Task: estimate the r2SCAN+U result for Be3Mn4O12SSi3 (P-43n).
Answer: CV at 50 K 48 J/(mol K), CV at 100 K 140 J/(mol K), CV at 200 K 281 J/(mol K), CV at 298 K 373 J/(mol K), CV at 600 K 501 J/(mol K) and CV at 1000 K 545 J/(mol K)

Q: What does DFT-r2SCAN give for tristrontium aluminate (Sr3Al2O6) (I4/mmm)?
A: The CV at 50 K is 26 J/(mol K), the CV at 100 K is 86 J/(mol K), the CV at 200 K is 170 J/(mol K), the CV at 298 K is 213 J/(mol K), the CV at 600 K is 256 J/(mol K) and the CV at 1000 K is 267 J/(mol K).
Experiment gives Sr3Al2O6 (Pa-3) a heat capacity of 209.15 J/(mol K) (298 K).

Q: What does r2SCAN+U give for NiO7P2Zn (P-1)?
A: The CV at 50 K is 23 J/(mol K), the CV at 100 K is 70 J/(mol K), the CV at 200 K is 139 J/(mol K), the CV at 298 K is 179 J/(mol K), the CV at 600 K is 236 J/(mol K) and the CV at 1000 K is 258 J/(mol K).

Task: estimate the DFT-r2SCAN result for hafnia (HfO2) (Pbca).
Answer: CV at 50 K 8.1 J/(mol K), CV at 100 K 22.5 J/(mol K), CV at 200 K 44.1 J/(mol K), CV at 298 K 56.4 J/(mol K), CV at 600 K 69.0 J/(mol K) and CV at 1000 K 72.6 J/(mol K)
When HfO2 (phase not stated) is measured, the heat capacity is 60.25 J/(mol K) (298.15 K).

Task: estimate the r2SCAN+rVV10 result for Br3InK (P-3).
Answer: CV at 50 K 71.5 J/(mol K), CV at 100 K 103.0 J/(mol K), CV at 200 K 118.5 J/(mol K), CV at 298 K 121.5 J/(mol K), CV at 600 K 124.0 J/(mol K) and CV at 1000 K 124.5 J/(mol K)

Q: What does DFT-r2SCAN give for cesium iodate (CsIO3) (R3m)?
A: The CV at 50 K is 45.0 J/(mol K), the CV at 100 K is 69.5 J/(mol K), the CV at 200 K is 91.0 J/(mol K), the CV at 298 K is 102.5 J/(mol K), the CV at 600 K is 117.0 J/(mol K) and the CV at 1000 K is 121.5 J/(mol K).

Q: What does DFT-r2SCAN give for Al2Ge2O7 (C2/c)?
A: The CV at 50 K is 20 J/(mol K), the CV at 100 K is 64 J/(mol K), the CV at 200 K is 136 J/(mol K), the CV at 298 K is 183 J/(mol K), the CV at 600 K is 242 J/(mol K) and the CV at 1000 K is 262 J/(mol K).

Task: estimate the DFT-r2SCAN result for BiDyNi (F-43m).
Answer: CV at 50 K 31.2 J/(mol K), CV at 100 K 57.6 J/(mol K), CV at 200 K 69.9 J/(mol K), CV at 298 K 72.6 J/(mol K), CV at 600 K 74.1 J/(mol K) and CV at 1000 K 74.7 J/(mol K)

Q: What does DFT-r2SCAN give for lead(II,IV) oxide (Pb3O4) (P42/mbc)?
A: The CV at 50 K is 51.1 J/(mol K), the CV at 100 K is 86.1 J/(mol K), the CV at 200 K is 128.8 J/(mol K), the CV at 298 K is 149.1 J/(mol K), the CV at 600 K is 167.3 J/(mol K) and the CV at 1000 K is 172.2 J/(mol K).
In experiments on it, the heat capacity is 146.9 J/(mol K) (298.15 K, evaluated table of thermochemical data).

Task: estimate the DFT-r2SCAN result for magnesium orthovanadate (Mg3V2O8) (Cmce).
Answer: CV at 50 K 17 J/(mol K), CV at 100 K 75 J/(mol K), CV at 200 K 177 J/(mol K), CV at 298 K 231 J/(mol K), CV at 600 K 292 J/(mol K) and CV at 1000 K 312 J/(mol K)

Task: estimate the DFT-r2SCAN result for BaO8P2Sr2 (R-3m).
Answer: CV at 50 K 53 J/(mol K), CV at 100 K 118 J/(mol K), CV at 200 K 188 J/(mol K), CV at 298 K 229 J/(mol K), CV at 600 K 287 J/(mol K) and CV at 1000 K 309 J/(mol K)

Q: What does r2SCAN+rVV10 give for Ge2SbSe3 (P21/m)?
A: The CV at 50 K is 65.4 J/(mol K), the CV at 100 K is 111.0 J/(mol K), the CV at 200 K is 137.4 J/(mol K), the CV at 298 K is 144.0 J/(mol K), the CV at 600 K is 148.2 J/(mol K) and the CV at 1000 K is 149.4 J/(mol K).

Q: What does DFT-r2SCAN give for Mn2Ti Laves phase?
A: The CV at 50 K is 9.9 J/(mol K), the CV at 100 K is 37.2 J/(mol K), the CV at 200 K is 61.5 J/(mol K), the CV at 298 K is 68.4 J/(mol K), the CV at 600 K is 73.2 J/(mol K) and the CV at 1000 K is 74.1 J/(mol K).

Q: What does DFT-r2SCAN give for O5Sc2Ti (Cmc21)?
A: The CV at 50 K is 12.0 J/(mol K), the CV at 100 K is 48.8 J/(mol K), the CV at 200 K is 113.6 J/(mol K), the CV at 298 K is 148.0 J/(mol K), the CV at 600 K is 183.2 J/(mol K) and the CV at 1000 K is 193.6 J/(mol K).

Q: What does DFT-r2SCAN give for AlBiO6Sr3 (P21/c)?
A: The CV at 50 K is 45 J/(mol K), the CV at 100 K is 110 J/(mol K), the CV at 200 K is 188 J/(mol K), the CV at 298 K is 226 J/(mol K), the CV at 600 K is 260 J/(mol K) and the CV at 1000 K is 268 J/(mol K).

Q: What does DFT-r2SCAN give for C14 Laves phase Fe2Ta?
A: The CV at 50 K is 16.5 J/(mol K), the CV at 100 K is 41.4 J/(mol K), the CV at 200 K is 62.7 J/(mol K), the CV at 298 K is 68.7 J/(mol K), the CV at 600 K is 73.2 J/(mol K) and the CV at 1000 K is 74.4 J/(mol K).
As measured, it has a heat capacity of 17.878 cal/(mol K) (298 K).